AcO6RuZr in P312, #149 by r²SCAN => E above hull 25 meV/atom, energy of cohesion 6.35 eV/atom, D_calc 6.43 g/cc, E_form (SOC) -2.728 eV/atom
BiNaTe2Zr2 in R-3m, #166 by MACE-MPA-0 (machine-learned potential) => lowest zone-center optical phonon frequency (negative if imaginary) 66.89 cm⁻¹
Cl8Cs6Hg in R-3, #148 by r2SCAN+rVV10 => electron effective mass for density of states calculations 2.5 m₀, electron effective density of states (Nc) at 300 K 1e+20 per cm³, energy distance from the lowest conduction band to the next 2.06 eV, density of states effective mass of holes 27 m₀, VB effective density of states at 300 K 3.6e+21 per cm³, energy separation between the two highest valence bands 0.00 eV
AgCaGeNi in P4/nmm, #129 by r²SCAN => Ca 3d PDOS at E_F (states/eV/Ca atom) 0.49, Ni 3d PDOS at E_F (states/eV/Ni atom) 0.78, Ag 4d PDOS at E_F (states/eV/Ag atom) 0.034, Ge 4s PDOS at E_F (states/eV/Ge atom) 0.048, Ge 4p PDOS at E_F (states/eV/Ge atom) 0.62
Cu3GeSr in P4/nmm, #129 by r²SCAN => Im ε_inter at ħω = 0.5 eV 19, Im ε_inter at ħω = 0.75 eV 13, Im ε_inter at ħω = 1 eV 21, Im ε_inter at ħω = 1.25 eV 25, Im ε_inter at ħω = 1.5 eV 20, Im ε_inter at ħω = 2 eV 16
B1 thallous chloride by r2SCAN+rVV10 => atomic volume 32.2 Å3/atom; vs experimental value: TlCl (Pm-3m): volume 29.68 Å³/atom (diffraction)
Li0.25Ag0.75TaO3 in R3c, random alloy by HSE => calculated band gap 3.71 eV
C10H8BrS8 in C2/c by r2SCAN+rVV10 => interband transition threshold 0.53 eV, solar absorptance at zero transmittance 85 %, T_lum (film thickness 10 nm) 91 %, hyperbolic window width 0.41 eV, average interband dielectric loss factor ε″ over the 800–2500 nm band 2.2
HgMgTe4Zn2 in P3m1, #156, -3% biaxial strain in the (0001) plane, other dimensions held by PET-OMat-S (machine-learned potential) => lowest zone-center optical phonon frequency (negative if imaginary) 23.14 cm⁻¹
BiLa4Te7 in P-4m2, #115 by r2SCAN+rVV10 => real relative permittivity (n² − k²) at 633 nm 6.8, absorptive part ε_2 of the complex permittivity for 633 nm light 4.3
Be2CuPd3 in P4/mmm, #123 by r²SCAN => real relative permittivity (n² − k²) at 633 nm -9.4, absorptive part ε_2 of the complex permittivity for 633 nm light 18
amorphous 48.8ZnO–34.9ZrO2–16.3In2O3 (mol%) by r2SCAN+rVV10 (remark: a learned potential made the glass) => material density 5.89 g/cc